DFT results

CsCr3O8 [Pnma] by HSE06 → theoretical least direct gap 3.11 eV
Ga3AlPN3 [Pm], +1.6% [100] uniaxial strain by HISS → theoretical band gap 1.27 eV
BaSc2O(BO3)2 [R32] by r2SCAN → elastic constant (C11) 118 GPa, elastic constant (C12) 54.0 GPa, elastic constant (C13) 55.0 GPa, elastic constant (C33) 94.6 GPa, elastic constant (C44) 6.6 GPa, elastic constant (C14) 2.1 GPa
Sr3Au3Zn8 [Immm] by r2SCAN → interband ε2 (3 eV) 8.3, interband ε2 (5 eV) 4.2
tetragonal germanium dioxide (100)/silica(110) [I-42d] junction by r2SCAN+rVV10 → work of separation 0.805 J/m², shortest distance across 1.66 Å, interface dipole 0.0521 eV
KBi2CuS4 [Cmc21] by r2SCAN → energy above hull 1 meV/atom, cohesive energy 3.29 eV/atom, density 5.41 g/cm³, formation energy with spin-orbit coupling -0.566 eV/atom
VWMnCo9 [R3m] by r2SCAN + spin-orbit coupling → orbital moments (spins along c, V) -0.025 μB, orbital moments (spins along a, V) -0.016 μB
CsCu4Se3 [P4/mmm] by r2SCAN → permittivity at 633 nm (ε1) 5.5, permittivity at 633 nm (ε2) 1.5
Cu4Pb2SeSTe4 [Cm] by PET-OMAD-S (machine-learned potential) → formation energy -0.09 eV/atom
schafarzikite-type ZnSb2O4 by HSE06 → magnetic moment 0.00 μB/atom
Ba2SrO3 [P-3m1], mobile electrons by r2SCAN + spin-orbit coupling → highest power factor over relaxation time (300 K) 11 ×10¹⁰ W/(m K² s), highest power factor over relaxation time (600 K) 30 ×10¹⁰ W/(m K² s), highest power factor over relaxation time (900 K) 52 ×10¹⁰ W/(m K² s)
RuGa2 [P4/mmm] by HSE06 → density of states within about 0.2 eV of the Fermi level 0.307 states/eV per atom, mean Fermi velocity 6.719 10⁵ m/s
PtZn4 [Im-3m] by r2SCAN → absorption of a small sphere in water (400 to 700 nm) 12 μm²/μm³, absorption of a small sphere in water (700 to 1350 nm) 0.89 μm²/μm³
cubic copper(100)/cubic calcium pyroniobate (110) interface by r2SCAN+rVV10 with HSE06 band edges (remark: this method failed a lab check: a barrier's change between two metals on one substrate) → electron barrier 0.806 eV, hole barrier 2.12 eV
Sc8CS4 [R-3m] by r2SCAN → reflectance (450 nm) 37 %, reflectance (550 nm) 47 %, reflectance (633 nm) 49 %, reflectance (650 nm) 49 %
CsLiY2S4 [Cmcm] by r2SCAN+rVV10 → electrons per atom (filled shells, Cs 5p) 6.0, band centre from the valence band top (filled shells, Cs 5p) -6.99 eV, electrons per atom (filled shells, Y 4d) 1.7, electrons per atom (filled shells, S 3p) 5.0, band centre from the valence band top (filled shells, S 3p) -1.52 eV
Tl3BS3 [P21/m], point defect B_S, Wyck. 4f, x/a = 0.25, y/b = 0.59, z/c = 0.18 by r2SCAN with HSE06 band edges → transition level above valence band (+3/+1) 0.33 eV, transition level below conduction band (+3/+1) 1.43 eV
NaLi3(NO3)4 [R32] by r2SCAN → energy above hull 12 meV/atom, cohesive energy 3.96 eV/atom, density 2.35 g/cm³
AlAsO4 [P-421m] by HSE06 → bulk modulus in HSE06 241 GPa, shear modulus in HSE06 160 GPa, Young's modulus in HSE06 394 GPa [experimental value: AlAsO4 (low-quartz type, P3121): bulk modulus 36 GPa (single crystal, single-crystal X-ray diffraction in diamond-anvil cell)]
NbWFe4 [F-43m] by r2SCAN + spin-orbit coupling → orbital moments (spins along a, W) -0.071 μB, orbital moments (spins along a, Fe) 0.052 μB
β-Si3N4, -1.6% [0001] uniaxial strain by LDA → theoretical smallest direct gap 4.556 eV [experimental value: unstrained Si3N4 (c (cubic), Fd-3m): band gap 4.8 eV]
rhombohedral LaAlO3, [1-100]–[11-20] shear strain: +0.75% by HSE06 (remark: doubtful: the cell may not be fully relaxed) → theoretical band gap 5.18 eV [experimental value: unstrained LaAlO3 (R-3c): band gap 5.6 eV (single crystal, optical measurement)]
Y2Se2S(011) slab [Immm], Se-terminated, with Y beneath, from the bulk band edges by r2SCAN+rVV10 → surface electron affinity 4.54 eV
Pd2Ag2Al [I4/mmm], [100]–[001] shear strain: +3% by HSE06 → theoretical band gap 0.00 eV
Li5GaF8 [Cmmm] by HSE06 → theoretical band gap 9.34 eV
Hf2Au [I4/mmm] by r2SCAN → magnetic moment 0.00 μB/atom
HfMoGe [Pnma] by r2SCAN → magnetic moment 0.00 μB/atom
Ba5AgIn4 [P4/mmm] by r2SCAN → theoretical band gap 0.00 eV
hexagonal GaN, Zn_Ga-V_Ga pair by HSE06 (remark: Zn_Ga–v_Ga(+1) can rearrange into a lower defect; the host may rearrange around Zn_Ga–v_Ga(+1); Zn_Ga–v_Ga can rearrange into a lower defect) → binding energy (positive if they attract) (Fermi level at the valence band's top) 1.60 eV
Ni3Se4O10Cl2 [C2/m] by r2SCAN+U shifted to the HSE06 gap → refractive index at 589 nm (at 28° from c) 1.86, refractive index at 589 nm (along b) 2.01, refractive index at 589 nm (at 45° from a) 2.05
Li3CdZn2In3As3P3 [Pmm2] by r2SCAN → formation energy -0.47 eV/atom
NbMoCo [Fddd] by r2SCAN → states at the Fermi level 1.11 per eV per atom